| Crystal | Symmetry | System | Theory | Remark | Volume [Å³/atom] | observed |
|---|---|---|---|---|---|---|
| scheelite-type SrZnF$_{4}$ | - | - | PET-MAD-S 1.6+D3(BJ) (machine-learned potential) | - | 14.2 | volume 14.42 Å³/atom (diffraction) |
| Ta$_{4}$PtC$_{2}$ | Cmcm | - | r2SCAN | - | 14.0 | - |
| Zr$_{3}$Ni$_{2}$PtAl$_{3}$ | P$\bar{6}$2m | - | r2SCAN | - | 16.5 | - |
| LiK$_{2}$Rb$_{2}$F$_{5}$ | C2/m | - | r2SCAN+SOC | - | 18.2 | - |
| Fr2AgAlI6 | Fm-3m | - | r2SCAN+rVV10 | - | 38.8 | - |
| C54 TiSi$_{2}$ | Fddd | +1.2% uniaxial strain along [100] | TM | - | 13.9 | unstrained TiSi2 (Fddd): volume 14.14 Å³/atom (diffraction) |
| Mn$_{2}$Fe$_{2}$Co$_{3}$ | Cm | - | r2SCAN | doubtful | 12.1 | - |
| Mg5CdO6 | C2/m | - | r2SCAN | - | 10.0 | - |
| CaNiB | P4/nmm | no spin | r2SCAN | - | 16.8 | - |
| VNbO5 | P4/nmm | - | HSE06+D3 | - | 13.6 | - |
| Ba$_{5}$Nb$_{0.5}$Ta$_{3.5}$O$_{15}$ | P$\bar{3}$m1 | randomly mixed alloy | r2SCAN | - | 14.4 | - |
| MgScCu$_{2}$ | Fm$\bar{3}$m | - | PBEsol | - | 15.7 | - |
| Ba$_{4}$N$_{2}$HCl | R$\bar{3}$m | - | vdW-DF3-opt2 | - | 25.5 | - |
| Pb$_{3}$Sn$_{2}$SeTe$_{4}$ | I4mm | +1.2% uniaxial strain along [100] | r2SCAN | - | 33.3 | - |
| RuO$_{4}$ | I$\bar{4}$3m | - | r2SCAN | - | 18.0 | - |
| Cd$_{2}$Ni$_{3}$Si | R$\bar{3}$m | - | PET-OMat-S (machine-learned potential) | - | 13.9 | - |
| BaS$_{2}$ | C2/c | - | r2SCANh | - | 29.8 | volume 29.04 Å³/atom (diffraction) |
| YPd$_{5}$Te | P4/mmm | - | r2SCAN | - | 18.4 | - |
| TaAl$_{2}$ | Cmcm | - | r2SCAN | - | 16.2 | - |
| LuHI$_{2}$ | P6$_{3}$/mmc | - | PET-MAD-S 1.6+D3(BJ) (machine-learned potential) | - | 24.8 | - |
| grossular (Ca$_{3}$Al$_{2}$Si$_{3}$O$_{12}$) | - | - | SCAN | - | 10.3 | volume 10.39 Å³/atom (diffraction) |
| MgIn$_{2}$Te$_{4}$ | Ama2 | - | r2SCAN | - | 36.2 | - |
| V$_{3}$Cu | Cmmm | - | PBEsol | - | 12.5 | - |
| zincblende CdS | - | +1.5% uniaxial strain along [111] | vdW-DF2 | - | 28.2 | unstrained CdS (F-43m): volume 24.81 Å³/atom (diffraction) |